formula; space group; functional; remark; E_f [eV atom⁻¹]; experimental value
Hf2V2CN3; Cmmm; DFT (LDA); -; -1.51; -
Ca2B2O5; P21/c; DFT-r2SCAN; -; -3.07; formation enthalpy -2734.4 kJ/mol, or -3.1489 eV/atom (298 K)
LaRhNiSnSb; P4/nmm; r2SCAN+rVV10; doubtful: it includes the strain energy of another functional's geometry; -0.83; -
YScCu2O2Se2; P4mm; MACE-MPA-0 (machine-learned potential); -; -1.92; -
Cu2AgAu; Fm-3m; DFT-r2SCAN; -; 0.01; -
Sr5Ag2O8; I4/mmm; DFT-r2SCAN; -; -2.12; -
cubic GaSb; -; HSE06+D3; -; -0.19; formation enthalpy -45.91 kJ/mol (298 K, tin solution calorimetry)
TaMnCo4; F-43m; DFT-r2SCAN; -; -0.15; -
LaAgMgSe3; C2/m; r2SCAN+rVV10; -; -1.49; -
Pd3Se4; C2/m; DFT-r2SCAN; -; -0.32; -
Heusler Ni2NbGa; -; r2SCAN+D4; -; -0.37; -
Al3SbTe2; Immm; OFR2; doubtful: it includes the strain energy of another functional's geometry; -0.20; -
Sc4SbTeS2; P2/m; DFT-PBEsol; -; -1.54; -
PbSnSeTe; P63mc; vdW-DF; doubtful: it includes the strain energy of another functional's geometry; -0.28; -
Ni2InNbO6; R3; r2SCAN+U; -; -2.02; -
ordered Ga0.5Al0.5As; P21/m; r2SCAN-L; -; -0.31; -
ReBr2Cl2; C2/m; r2SCAN+rVV10; -; -0.65; -
In4Al3NP6; R3m; DFT-HSE06; -; -0.32; -
UFe4C4; I4/m; mBEEF; doubtful: it includes the strain energy of another functional's geometry; 0.16; -
ordered In0.5Ga0.5Sb0.75As0.25; P3m1; DFT-r2SCAN; -; -0.20; -
Fe3TiV2(PO4)6; P1; r2SCAN+U; -; -2.42; -
cubic U3Si; -; DFT-PBEsol; -; -0.21; U3Si (I4/mcm): formation enthalpy -100 kJ/mol (fluorine bomb calorimetry)
BaBe2P2; P-3m1; DFT-r2SCAN; -; -0.71; -
Mg2ZrRh4Ge; P4/mmm; rVV10; -; -0.69; -